Simulation summary

DFT-r2SCAN predicts that HfTiBiP (P-3m1) has an energy above the convex hull of 35 meV/atom, a cohesive energy of 5.05 eV per atom, a total density of states (TDOS) at EF of 0.29 per eV per atom, a bare linear specific-heat coefficient γb of 2.72 mJ/(mol K²), a D_calc of 9.66 g/cc and a DFT+SOC formation energy of -0.866 eV per atom.

r²SCAN+rVV10 gives BAsO3 (P-1) a phonon contribution to the entropy (T = 50 K) of 9.5 J/(mol K), a phonon contribution to the entropy (T = 100 K) of 25.0 J/(mol K), a phonon contribution to the entropy (T = 200 K) of 56.0 J/(mol K), a phonon contribution to the entropy (T = 298 K) of 83.5 J/(mol K), a phonon contribution to the entropy (T = 600 K) of 148.0 J/(mol K) and a phonon contribution to the entropy (T = 1000 K) of 205.0 J/(mol K).

DFT-r2SCAN predicts that Li2Y5In9 (P4/nmm) has an energy above the convex hull of 0.0 meV/atom, a cohesive energy of 3.42 eV per atom, a total density of states (TDOS) at EF of 0.30 per eV per atom, a bare linear specific-heat coefficient γb of 11.5 mJ/(mol K²) and a D_calc of 6.31 g/cc.

PBEsol+DMFT at 600 K with a fixed double counting, paramagnetic gives orthorhombic Mo2C an energy gap from paramagnetic DMFT of 0.0 eV, a DMFT quasiparticle mass enhancement m*/mb of 1.12, a coefficient of the T-linear electronic heat capacity per formula unit in DMFT of 4.2 mJ/(mol K²), a largest equal-time local moment along one axis in DMFT of 1.75 μB and a largest long-lived local moment along one axis in paramagnetic DMFT of 0.06 μB. Experimentally, it has a band gap of 0 eV (a metal, no gap) and a Sommerfeld coefficient of 3.41 mJ/(mol K²) for MoC0.5 (α-Mo2C, orthorhombic, carbon ordered, low-temperature heat capacity).

DFT-r2SCAN predicts that NiIn with 3 of 12 Ni atoms replaced by Zn and 1 of 12 In atoms by Al has a relative volume of formation of -5.41 %, a ΔfH of -0.209 eV/atom and an energy relative to the lowest-energy decomposition products of 0.044 eV/atom.

PBEsol+DMFT predicts that Ti3Cu2Zn (P4/mmm) (on the lattice of Sc3Cu2Zn) has a linear specific heat coefficient γ of 67.56 mJ/(mol K²).

PBEsol+DMFT gives Ni2Co3Pd (P-6m2) (-1% biaxial strain in the (11-20) plane) a linear specific heat coefficient γ of 153.90 mJ/(mol K²).

DFT-r2SCAN gives Mg3CuAu4 (P4/mmm) an energy above the convex hull of 13 meV/atom, a cohesive energy of 3.31 eV per atom, a total density of states (TDOS) at EF of 0.27 per eV per atom, a bare linear specific-heat coefficient γb of 5.04 mJ/(mol K²), a D_calc of 11.5 g/cc and a DFT+SOC formation energy of -0.481 eV per atom.

r²SCAN+rVV10 gives amorphous Hf54Zr46 oxynitride with 33% N (remark: a learned potential made the glass) a vibrational entropy at room temperature of 2.41 k_B per atom and an energy of zero-point motion of 67.7 meV/atom.

DFT-r2SCAN gives Hf9InAl2 (P4/mmm) an energy above the convex hull of 11 meV/atom, a cohesive energy of 5.79 eV per atom, a total density of states (TDOS) at EF of 0.78 per eV per atom, a bare linear specific-heat coefficient γb of 22.1 mJ/(mol K²), a D_calc of 11.92 g/cc and a DFT+SOC formation energy of -0.221 eV per atom.

DFT-r2SCAN predicts that TiNb2In2 (R-3m) has an energy above the convex hull of 76 meV/atom, a cohesive energy of 4.56 eV per atom, a total density of states (TDOS) at EF of 0.50 per eV per atom, a bare linear specific-heat coefficient γb of 5.95 mJ/(mol K²) and a D_calc of 8.04 g/cc.

DFT-r2SCAN predicts that Ti5FeRu4 (P4/mmm) has an energy above the convex hull of 4 meV/atom, a cohesive energy of 6.04 eV per atom, a total density of states (TDOS) at EF of 0.26 per eV per atom, a bare linear specific-heat coefficient γb of 6.2 mJ/(mol K²) and a D_calc of 8.20 g/cc.

r²SCAN+rVV10 gives Tl2PbZrS4 (C2/c) a phonon contribution to the entropy (T = 50 K) of 70.4 J/(mol K), a phonon contribution to the entropy (T = 100 K) of 148.8 J/(mol K), a phonon contribution to the entropy (T = 200 K) of 260.8 J/(mol K), a phonon contribution to the entropy (T = 298 K) of 335.2 J/(mol K), a phonon contribution to the entropy (T = 600 K) of 470.4 J/(mol K) and a phonon contribution to the entropy (T = 1000 K) of 572.0 J/(mol K).

DFT-r2SCAN predicts that Hf2PtZn (P4/mmm) has an energy above the convex hull of 109 meV/atom, a cohesive energy of 5.59 eV per atom, a total density of states (TDOS) at EF of 0.66 per eV per atom, a bare linear specific-heat coefficient γb of 6.24 mJ/(mol K²), a D_calc of 14.31 g/cc and a DFT+SOC formation energy of -0.624 eV per atom.

DFT-r2SCAN predicts that Hf2V3Ge4 (P2_1/c) has an energy above the convex hull of 0.0 meV/atom, a cohesive energy of 5.30 eV per atom, a total density of states (TDOS) at EF of 0.51 per eV per atom, a bare linear specific-heat coefficient γb of 10.89 mJ/(mol K²), a D_calc of 9.51 g/cc and a DFT+SOC formation energy of -0.608 eV per atom.

DFT-r2SCAN gives Heusler Co2VSi an isochoric molar heat capacity at 50 K of 9.6 J/(mol K), an isochoric molar heat capacity at 100 K of 41.6 J/(mol K), an isochoric molar heat capacity at 200 K of 76.8 J/(mol K), an isochoric molar heat capacity at 298 K of 88.4 J/(mol K), an isochoric molar heat capacity at 600 K of 96.8 J/(mol K) and an isochoric molar heat capacity at 1000 K of 98.8 J/(mol K).

DFT-r2SCAN predicts that Au8Zn3In2 (Cmmm) has an energy above the convex hull of 60 meV/atom, a cohesive energy of 2.96 eV per atom, a total density of states (TDOS) at EF of 0.34 per eV per atom, a bare linear specific-heat coefficient γb of 10.5 mJ/(mol K²), a D_calc of 13.33 g/cc and a DFT+SOC formation energy of -0.156 eV per atom.

DFT-r2SCAN gives Ag6AuBi (P-6m2) an energy above the convex hull of 66 meV/atom, a cohesive energy of 2.83 eV per atom, a total density of states (TDOS) at EF of 0.25 per eV per atom, a bare linear specific-heat coefficient γb of 4.64 mJ/(mol K²), a D_calc of 11.6 g/cc and a DFT+SOC formation energy of 0.048 eV per atom.

DFT-r2SCAN predicts that Ti2Nb6Pt (C2/m) has an energy above the convex hull of 77 meV/atom, a cohesive energy of 6.17 eV per atom, a total density of states (TDOS) at EF of 1.09 per eV per atom, a bare linear specific-heat coefficient γb of 23.13 mJ/(mol K²), a D_calc of 9.06 g/cc and a DFT+SOC formation energy of -0.215 eV per atom.

DFT-r2SCAN predicts that Ca3Au2Sn3 (Cmcm) has an energy above the convex hull of 17 meV/atom, a cohesive energy of 3.63 eV per atom, a total density of states (TDOS) at EF of 0.35 per eV per atom, a bare linear specific-heat coefficient γb of 6.64 mJ/(mol K²), a D_calc of 7.07 g/cc and a DFT+SOC formation energy of -0.785 eV per atom.

PBEsol+DMFT gives Ru3Co5 (Pmm2) a linear specific heat coefficient γ of 65.400 mJ/(mol K²).

r²SCAN, quasi-harmonic to first order, at constant pressure, with the electrons' part, if any gives LiCa3Al6O12 (Cmm2) a heat capacity at constant pressure at room temperature (r2SCAN) of 381 J/(mol K).

PBEsol+DMFT predicts that VNi (P4/mmm) has a linear specific heat coefficient γ of 6.234 mJ/(mol K²).

DFT-r2SCAN predicts that BaSr3Au2 (C2/m) has an energy above the convex hull of 52 meV/atom, a cohesive energy of 2.91 eV per atom, a total density of states (TDOS) at EF of 0.61 per eV per atom, a bare linear specific-heat coefficient γb of 8.70 mJ/(mol K²), a D_calc of 5.53 g/cc and a DFT+SOC formation energy of -0.532 eV per atom.

DFT-PBEsol gives ScNb2B6 (P6/mmm) a wavenumber of the lowest-lying optical phonon at the Brillouin zone centre (negative if imaginary) of 239.5 cm-1, a coefficient of linear expansion at room temperature averaged over the three principal axes of 5.018 10⁻⁶/K, a macroscopic Grüneisen parameter at room temperature of 1.442, a CP(T = 300 K) of 141.39 J/(mol K) and an entropy at 298.15 K of 100.44 J/(mol K).

PBEsol+DMFT predicts that NbGa (Cmcm) (-0.5% biaxial strain in the (010) plane) has a linear specific heat coefficient γ of 1.264 mJ/(mol K²).

DFT-r2SCAN predicts that Sr2CoAuN (P4/mmm) has an energy above the convex hull of 35 meV/atom, a cohesive energy of 3.96 eV per atom, a total density of states (TDOS) at EF of 0.43 per eV per atom, a bare linear specific-heat coefficient γb of 5.10 mJ/(mol K²), a D_calc of 7.09 g/cc and a DFT+SOC formation energy of -0.645 eV per atom.

r²SCAN+rVV10 predicts that a-SiAlOxNy (Si:Al = 89:11, O:N = 44:56) (remark: a learned potential made the glass) has a vibrational entropy at room temperature of 1.36 k_B per atom and an energy of zero-point motion of 108 meV/atom.

PBEsol+DMFT at 600 K with a fixed double counting gives SrNi2As4 (Fddd) a minimum of the magnetic-ion character at the VBM and at the CBM (DMFT, 0 if gapless or if the gap is set by a wide band) of 0.00 % and an electronic heat capacity coefficient by DMFT of 7.84 mJ/(mol K²).

DFT-r2SCAN predicts that Rb3TlIn2O6 (C2/m) has a phonon contribution to the entropy (T = 50 K) of 35 J/(mol K), a phonon contribution to the entropy (T = 100 K) of 108 J/(mol K), a phonon contribution to the entropy (T = 200 K) of 238 J/(mol K), a phonon contribution to the entropy (T = 298 K) of 336 J/(mol K), a phonon contribution to the entropy (T = 600 K) of 530 J/(mol K) and a phonon contribution to the entropy (T = 1000 K) of 679 J/(mol K).

PBEsol+DMFT predicts that Ir2Co3Rh (Pmm2) has a linear specific heat coefficient γ of 48.024 mJ/(mol K²).

DFT-r2SCAN predicts that Ag2Zn (I4/mmm) has an energy above the convex hull of 13 meV/atom, a cohesive energy of 2.43 eV per atom, a total density of states (TDOS) at EF of 0.28 per eV per atom, a bare linear specific-heat coefficient γb of 1.95 mJ/(mol K²) and a D_calc of 9.64 g/cc.